We ran r2SCAN+rVV10 on Ac2GeBr (space group R-3m) and found that its net magnetic moment μ is 0.00 μB per atom.
When an isolated sheet of WMoTe4 (space group C2/m) (3L) is calculated with PBE+D3(BJ), the energy of cleavage is 0.64 J/m^2.
When SbSI (space group Pnma) is calculated with an optimally tuned hybrid (PBE-based, with a spin-orbit correction), the calculated difference between the minimum direct gap and the fundamental gap with the optimally tuned hybrid functional is 0.17 eV.
When hexagonal rhenium diboride (ε_[0001] = +0.5%, uniaxial) is calculated with DFT-PBEsol, the cell volume per atom is 9.0 Å³ per atom. Experimentally, unstrained ReB2 (P63/mmc) has a volume of 9.08 Å³/atom (diffraction).
When Li2AgBiO4 (space group C2/m) is calculated with DFT-r2SCAN, the cell volume per atom is 13.7 Å³ per atom.
We ran r2SCAN+U on CeMgF6 (space group R-3) and found that its bulk modulus B is 9 GPa.
We ran DFT-r2SCAN on Y3Co3Si7 (space group Amm2) and found that its ρ_calc is 5.16 g/cm^3, its formation energy ΔE_cp relative to the most competing phases is 6 meV/atom, its cohesive energy of the solid is 5.25 eV/atom and its D(E_F) is 0.43 per eV per atom.
We ran DFT-HSE06 on BaMg2Bi2 (space group P-3m1) and found that its cell volume per atom is 34.2 Å³ per atom. Measurements on it find a volume of 33.63 Å³/atom (diffraction).
We ran DFT-PBEsol on Zr substituting for Hf in HfTi3CN (space group Amm2) (1 in 4) and found that its ΔE_sub is 0.15 eV.
We ran DFT-PBEsol on HfZrC (space group R3m) (remark: without LO-TO splitting) and found that its highest Γ-point phonon frequency is 590 1/cm.
We ran rev-vdW-DF2 on Ge4S2TeSe (space group Pc) and found that its excess enthalpy over a mechanical mixture of Pmn21 Ge2SSe and Pmn21 Ge2STe is 7.385 meV/atom and its direction-averaged hole mass m_h (harmonic mean) is 0.251 m_0.
When Na2NiF6 (space group Fm-3m) is calculated with r2SCAN+U, the ρ_calc is 3.45 g/cm^3 and the formation energy ΔE_cp relative to the most competing phases is 33 meV/atom.